Calculated properties

[r2SCAN with HSE06 band edges] Mg2TiO4 (space group P4122), Al on Mg's site, site 4a at 0 0.25 0, in the growth that favours it most (remark: further charges may be stable): formation energy with Fermi level at valence band top (charge +1) = -4.00 eV, formation energy with Fermi level at valence band top (charge 0) = 0.01 eV
[r2SCAN] Hf2AuC (space group Cmcm): volume = 16 Å³ per atom
[r2SCAN+rVV10] La2AlSb4 (space group P-4m2): density = 6.40 g/cm³, energy above competing phases = 31 meV/atom, cohesive energy = 4.26 eV/atom, states at Fermi level = 0.26 per eV per atom
[r2SCAN] Yb6IrO12 (space group R-3): volume = 13 Å³ per atom
[r2SCAN] MnRhAs (space group P-62m): highest phonon frequency = 290 cm-1, mean phonon frequency = 158 cm-1, Debye temperature of the mean phonon frequency = 302 K, widest phonon gap = 7 cm-1, zero point energy = 29.3 meV/atom, isochoric specific heat at 298 K = 0.304 J/(g K)
[r2SCAN0] crocoite (PbCrO4): lattice constant a = 6.787 Å, lattice constant b = 7.406 Å, lattice constant c = 8.748 Å, cell angle β = 127.22 degrees; vs measured: b = 7.41, c = 6.779 Å (monazite-type monoclinic, 300 K, P21/n setting, powder XRD, on the paper's own axes)
[r2SCAN] AlP (space group P42/mnm): hole mass (in the ab plane) = 0.44 m_e, hole mass (along c) = 1.5 m_e
[r2SCAN] CrB-type YSi: superconducting temperature at other mu star (0.10) = 0.00 K, superconducting temperature at other mu star (0.16) = 0.00 K
[PBEsol] ordered W0.5Mo0.5O3, two-dimensional (2D) nanosheet (remark: doubtful): electron affinity = 7.7 eV
[r2SCAN+rVV10] OsTe3(101) surface (space group Pnnm): work function = 4.7 eV
[r2SCAN+rVV10] BiSbOSe2 (space group P4/nmm): mean Bader charge (Bi) = 1.77 e, mean Bader charge (Sb) = 1.00 e, mean Bader charge (O) = -1.23 e, mean Bader charge (Se) = -0.77 e
[r2SCAN+rVV10] Cs4RbKSb2 (space group P-6m2): energy above hull = 17 meV/atom, cohesive energy = 1.87 eV/atom, density = 3.71 g/cm³, formation energy with spin-orbit coupling = -0.565 eV/atom
[r2SCAN] LaRhSbO (space group P4/nmm): unscreened plasma energy of free electrons = 3.03 eV, least unscreened plasma energy over polarisations = 0.38 eV, lowest plasmon = 3.84 eV, width of clear window above plasmon = 0.00 eV, sunlight absorbed by an opaque piece = 60 %, daylight through a 10 nm film = 36 %
[r2SCAN+rVV10] half-Heusler LaPtBi (space group F-43m): reflectance (450 nm) = 28 %, reflectance (550 nm) = 55 %, reflectance (633 nm) = 59 %, reflectance (650 nm) = 58 %
[r2SCAN] Ag2GaSn (space group P4/mmm): resistivity times mean free path along worst axis = 10.8 ×10⁻¹⁶ Ω m²
[HSE06 with spin–orbit coupling] SnSe2 (space group R-3m): undoped carriers of each sign (600 K) = 2.1e+16 per cm³, undoped carriers of each sign (900 K) = 8.4e+17 per cm³